takedaite (Ca3(BO3)2): theory against experiment

Volume. Experiment gives 11.59 Å³/atom (diffraction) and 11.60 Å³/atom (diffraction). Calculations give 11.61 Å³/atom with PBE0, 11.33 Å³/atom with r2SCAN+rVV10, 11.37 Å³/atom with r2SCAN0, 11.49 Å³/atom with r2SCAN meta-GGA and 11.45 Å³/atom with r2SCANh.

Formation energy. Experiment gives -3424.6 kJ/mol, or -3.2267 eV/atom (formation enthalpy, 298 K) and -3429.1 kJ/mol, or -3.2309 eV/atom (formation enthalpy, 298 K). Calculations give -3.18 eV/atom with r2SCAN0, -3.161 eV/atom with r2SCANh, -3.195 eV/atom with r2SCAN+rVV10, -3.146 eV/atom with r2SCAN meta-GGA and -3.01 eV/atom with PBE0.

Heat capacity at 300 K. Measurements give 187.9 J/(mol K) (heat capacity, 298 K), 185 J/(mol K) (heat capacity, 300 K) and 187.8 J/(mol K) (heat capacity, 298 K). Calculations give 190.3 J/(K mol Ca3(BO3)2) with r2SCAN, quasi-harmonic to first order, at constant pressure, with the electrons' part, if any and 193.6 J/(K mol Ca3(BO3)2) with PBEsol, quasi-harmonic to first order, at constant pressure, with the electrons' part, if any.